When Ti5Te4 in I4/m, tetragonal is calculated with vdW-DF-cx, the density is 6.64 g/cm³, the energy above competing phases is -71 meV/atom and the states at Fermi level is 0.72 per eV per atom.

We ran rVV10 on Sn2TiTe6 in R-3, rhombohedral (remark: doubtful: it relaxed to a cell whose proportions differ from the given one's by over 8%) and found that its density of states within about 0.2 eV of the Fermi level is 0.785 states/eV per atom, its shear modulus (Hill average) is 8.20 GPa, its Young's modulus (Hill average) is 22.96 GPa, its elastic constant C11 is 62.76 GPa, its elastic constant C12 is 26.43 GPa and its elastic constant C13 is 31.16 GPa.

When tetragonal BiOI in P4/nmm is calculated with DFT-r2SCAN, the cohesive energy is 3.15 eV per atom.

When H4Hg2N2BrCl in Pmm2, orthorhombic (-2.4% (001) biaxial strain) is calculated with DD-r²SCANH, the calculated band gap is 4.5 eV.

We ran r²SCAN+rVV10 with HSE06 band edges on an A15 Nb3Te (110) contact to rhombohedral NaInSe2 (01-12) (remark: this method failed a lab check: a barrier's change between two metals on one substrate) and found that its electron barrier is 0.400 eV and its hole barrier is 1.38 eV.

We ran DFT-r2SCAN on Ba3Pd7Cu2 in R-3m, rhombohedral and found that its electrons per atom (filled shells, Ba 5p) is 5.9, its band centre from the Fermi level (filled shells, Ba 5p) is -13.54 eV, its electrons per atom (filled shells, Pd 4d) is 9.5, its band centre from the Fermi level (filled shells, Pd 4d) is -2.53 eV, its electrons per atom (filled shells, Cu 3d) is 9.8 and its band centre from the Fermi level (filled shells, Cu 3d) is -2.27 eV.

When Li2PdP4O12 in P-1, triclinic is calculated with DFT-r2SCAN, the r2SCAN gap without the coupling is 2.31 eV.

When Mn3Al2Ge in Cmmm, orthorhombic is calculated with DFT-r2SCAN, the largest spin moment within a sphere is 3.24 μB.

When MnPd4Ni3 in I4/mmm, tetragonal is calculated with DFT-PBEsol, the volume is 13 Å³ per atom.

When La7Ru2Sn2 in Imm2, orthorhombic is calculated with DFT-r2SCAN, the electrons per atom (filled shells, La 5d) is 2.1, the band centre from the Fermi level (filled shells, La 5d) is -1.71 eV, the electrons per atom (filled shells, La 4f) is 0.2, the band centre from the Fermi level (filled shells, La 4f) is -1.48 eV, the electrons per atom (filled shells, Ru 4d) is 7.4 and the band centre from the Fermi level (filled shells, Ru 4d) is -1.97 eV.

When Ge2VSe4 in R-3m, rhombohedral is calculated with r²SCAN+rVV10, the field gradient Vzz (Ge) is -3.58 ×10²¹ V/m², the field gradient's asymmetry (Ge) is 0.11, the quadrupole coupling size (Ge) is 17.0 MHz, the highest NQR line (Ge) is 2.83 MHz, the field gradient Vzz (V) is -4.15 ×10²¹ V/m² and the field gradient's asymmetry (V) is 0.15.

When AgPtIrO6 in P-31c, trigonal (calculated at 600 K) is calculated with DFT-r2SCAN (remark: metallic, and in good metals electrons carry most of the heat; the lattice part leaves out scattering by electrons, so may be too high), the lattice thermal conductivity is 4.6 W/(m K), the isotopically pure lattice thermal conductivity is 4.6 W/(m K), the lattice thermal conductivity in 100 nm grains is 3.7 W/(m K), the lattice thermal diffusivity is 1.4 mm²/s, the isochoric heat capacity is 3.18 MJ/(m³ K) and the heat capacity weighted anharmonic linewidth percent of frequency is 3.3.

When In3Al2N2P3 in R3m, rhombohedral is calculated with PET-MAD-S 1.6 (machine-learned potential), the shear modulus (Hill average) is 44.70 GPa, the Young's modulus (Hill average) is 115.4 GPa, the elastic constant C11 is 160.1 GPa, the elastic constant C12 is 59.21 GPa, the elastic constant C13 is 49.54 GPa and the elastic constant C33 is 190.8 GPa.

When ZnSnP14 in Pnma, orthorhombic is calculated with DFT-HSE06, the undoped conductivity over relaxation time (a, 900 K) is 4.8e-05 ×10¹⁸ per Ω m s, the undoped conductivity over relaxation time (b, 900 K) is 0.00024 ×10¹⁸ per Ω m s and the undoped conductivity over relaxation time (c, 900 K) is 9.1e-05 ×10¹⁸ per Ω m s.

When SO2 (Aea2) is measured, the volume is 18.45 Å³/atom (143 K, diffraction). We ran rev-vdW-DF2 on SO2 in P42/mnm, tetragonal and found that its volume is 10 Å³ per atom.

Measurements on Ag3AsO4 (P-43n) find a band gap of 1.6 eV (powder). We ran MGGAC on Ag3AsO4 in P-43n (remark: doubtful: the gap is so narrow that the bands may be crossed or inverted) and found that its calculated band gap is 0.1 eV.

When alpha-SrCr2O4 is calculated with r²SCAN+U, the nearest neighbours (Cr–O) is 1.96 Å and the nearest neighbours (Sr–O) is 2.41 Å.

When NiIr2Pt in P4mm, tetragonal is calculated with DFT-r2SCAN, the plasma frequency is 5.14 eV, the rms Fermi velocity is 3.79 ×10⁵ m/s, the resistivity times mean free path is 7.61 ×10⁻¹⁶ Ω m², the lowest plasma frequency is 4.14 eV, the highest plasma frequency is 5.58 eV and the resistivity times mean free path along best axis is 6.52 ×10⁻¹⁶ Ω m².

We ran DFT-r2SCAN on ReIrAl4 in Cmmm, orthorhombic and found that its density is 9.60 g/cm³, its energy above competing phases is -25 meV/atom, its cohesive energy is 5.49 eV/atom and its states at Fermi level is 0.01 per eV per atom.

We ran DFT-r2SCAN on Y5Ir2Ga in I4/mcm and found that its energy of formation is -0.7 eV per atom.

We ran DFT-r2SCAN on Li2Nb2SeS3 in P3m1, trigonal and found that its electrons per atom (filled shells, Nb 4d) is 4.2, its band centre from the valence band top (filled shells, Nb 4d) is -3.47 eV, its electrons per atom (filled shells, Se 4p) is 4.6, its band centre from the valence band top (filled shells, Se 4p) is -4.22 eV, its electrons per atom (filled shells, S 3p) is 4.7 and its band centre from the valence band top (filled shells, S 3p) is -4.64 eV.

When Eu on Na's site in Na2PbI4 in Cmmm (in the growth that favours it most) is calculated with r²SCAN+rVV10 with HSE06 band edges, the formation energy with Fermi level at valence band top (charge +1) is -1.52 eV, the formation energy with Fermi level at valence band top (charge 0) is 1.55 eV, the formation energy with Fermi level at valence band top (charge -1) is 4.33 eV, the formation energy with Fermi level at valence band top (charge -2) is 7.61 eV, the formation energy with Fermi level at valence band top (charge -3) is 11.29 eV and the formation energy with Fermi level at valence band top (charge -4) is 15.01 eV.

When UTe2Br2 in P-1, triclinic is calculated with r²SCAN+rVV10 shifted to the HSE06 gap, the refractive index at 589 nm (nearly perpendicular to the ac plane) is 2.51, the refractive index at 589 nm (at 5° from c) is 2.83 and the refractive index at 589 nm (at 22° from a) is 3.20.

When Cs2PbNp3S8 in R3m, rhombohedral is calculated with r²SCAN+rVV10, the mean Bader charge (Cs) is 0.83 e, the mean Bader charge (Pb) is 0.97 e, the mean Bader charge (Np) is 2.05 e and the mean Bader charge (S) is -1.10 e.

When ZnNiCoF6 in P-31c, trigonal is calculated with r²SCAN+U, the electron mass (in the ab plane) is 9.1 m_e and the electron mass (along c) is 11 m_e.

We ran r²SCAN+rVV10 on K2Ag2NpTe4 in C2/m and found that its energy of formation is -0.9 eV per atom.

When Pd4AuAl in Cmmm, orthorhombic is calculated with DFT-r2SCAN, the mean Bader charge (Pd) is -0.32 e, the mean Bader charge (Au) is -0.54 e and the mean Bader charge (Al) is 1.82 e.

When CaNbBi2O8 in Cmmm, orthorhombic is calculated with HSE12, the calculated band gap is 0.0 eV.

When LiNdP4N8 in Pnma, orthorhombic is calculated with DFT-r2SCAN, the bulk over shear modulus is 1.59, the longitudinal sound speed is 8.57 km/s, the transverse sound speed is 5.01 km/s, the mean sound speed is 5.56 km/s, the Debye temperature is 739 K and the minimum lattice thermal conductivity is 2.1 W/(m K).

We ran DFT-r2SCAN on FeRu16Si15 in Fm-3m, cubic and found that its net moment is 0.1 μB per atom.

When the (131) Y2ZrN3 surface in C2/m, monoclinic is calculated with DFT-r2SCAN, the surface energy is 1.3 J/m².

When the interface between Ni (001) and baryte-structured BaSO4 (001) is calculated with r²SCAN+rVV10 (remark: this method failed a lab check: a work of adhesion's change between two substrates), the work of separation is 0.670 J/m², the work of adhesion (at most twice the metal's surface energy) is 0.667 J/m² and the contact angle is 140 degrees.